When TaNbN (space group P4/nmm) is calculated with DFT-PBE, the average volume per atom is 13.2 Å³/atom.
When Li2CaC6P (space group P3m1) is calculated with r2SCAN+rVV10, the average volume per atom is 12.1 Å³/atom.
We ran DFT-PBE on LaNb3Mo (space group P4/nmm) (no spin) and found that its average volume per atom is 20.9 Å³/atom.
We ran r2SCAN+rVV10 on Cs2Pd3Se4 (space group Fmmm) and found that its average volume per atom is 28.2 Å³/atom.
When BaNb2V2O10 (space group R-3m) is calculated with DFT-r2SCAN, the average volume per atom is 15.9 Å³/atom.
We ran DFT-r2SCAN on Cs2HgZnF6 (space group R-3m) and found that its average volume per atom is 18.1 Å³/atom.
When CsAg2PS4 (space group C2) is calculated with DFT-PBEsol, the average volume per atom is 26.4 Å³/atom.
We ran DFT-r2SCAN on Pt2HfSn (space group P6_3/mmc) and found that its average volume per atom is 18.6 Å³/atom.
We ran DFT-PBE on NpAsTe (space group P4/nmm) and found that its average volume per atom is 25.4 Å³/atom.
When beta-silicon carbide (+1.5% biaxial strain in the (110) plane) is calculated with EDIP (force field), the average volume per atom is 10.6 Å³/atom. In experiments on unstrained SiC (F-43m), the volume is 10.35 Å³/atom (diffraction).
When rock-salt YS (space group Fm-3m) is calculated with DFT (LDA), the average volume per atom is 19.8 Å³/atom. Experimentally, it has a volume of 20.65 Å³/atom (diffraction).
We ran DFT-r2SCAN on BaPtS (space group P6_3/mmc) and found that its average volume per atom is 23.7 Å³/atom.